Computed values

1. Hf2Zr2C (space group P-3m1): mBEEF volume 18.8 A^3/atom
2. Ba4Cr2US9 (space group P321, No. 150): r2SCAN+rVV10 volume 24.6 A^3/atom
3. Rb2Nb6VCl18 (space group R-3, No. 148): r2SCAN+U volume 23.3 A^3/atom
4. GaMoO4F (space group P4/nmm, No. 129): LDA volume 12.8 A^3/atom
5. Sc4ZrRh (space group C2/m): r2SCAN volume 21.7 A^3/atom
6. Cs3AuSe2 (space group R-3c, No. 167): r2SCAN+rVV10 volume 43.1 A^3/atom
7. Ni3Sb (space group P-4m2, No. 115): r2SCAN volume 14.5 A^3/atom [lab value: Ni3Sb (Pmmn): volume 13.02 Å³/atom (diffraction)]
8. PbH3Br (space group Cmc2_1, No. 36): MACE-MPA-0+D3(BJ) (machine-learned potential) (remark: doubtful: it relaxed to a cell whose proportions differ from the given one's by over 8%) volume 21.6 A^3/atom
9. V3Mo2 (space group R-3m, No. 166), -1.5% uniaxial deformation along [11-20]: PET-OMat-S (machine-learned potential) volume 14.3 A^3/atom
10. PuB2C (space group R-3m, No. 166): PBEsol volume 10.9 A^3/atom
11. Y2InN (space group P6_3/mmc, No. 194): r2SCAN volume 21.2 A^3/atom
12. Na2AgAuTe2 (space group P-6m2, No. 187): r2SCAN volume 26.5 A^3/atom
13. Cu2Nb4O11 (space group P21): r2SCAN+U volume 12.5 A^3/atom
14. CsK2CeI8 (space group P2/m, No. 10): r2SCAN+rVV10 volume 42.5 A^3/atom
15. Sc3HfBi4 (space group Cmmm, No. 65): r2SCAN+rVV10 volume 26.4 A^3/atom
16. La6CoRh2Pt (space group R3, No. 146): r2SCAN volume 29.3 A^3/atom
17. CaPb3Ge2O8 (space group C2, No. 5): HSE06 volume 15.5 A^3/atom
18. Li4CoHfO6 (space group C2): r2SCAN+U volume 9.1 A^3/atom
19. Ba2SiSe4 (space group P21/m): r2SCAN+rVV10 volume 30.1 A^3/atom
20. BaB6 (space group Pm-3m): PBE volume 11.1 A^3/atom [lab value: volume 11.11 Å³/atom (diffraction)]
21. La3CuSnSe7 (space group P63): PET-OMAD-S (machine-learned potential) volume 25.9 A^3/atom
22. AsO2 (space group P2_1/m, No. 11): r2SCAN+rVV10 volume 13.8 A^3/atom [lab value: AsO2 (Pnma): volume 13.63 Å³/atom (diffraction)]
23. SrCaSe2 (space group P4/nmm, No. 129): r2SCAN+rVV10 volume 28.2 A^3/atom
24. NdAgPb (space group P6_3mc, No. 186): r2SCAN volume 26.3 A^3/atom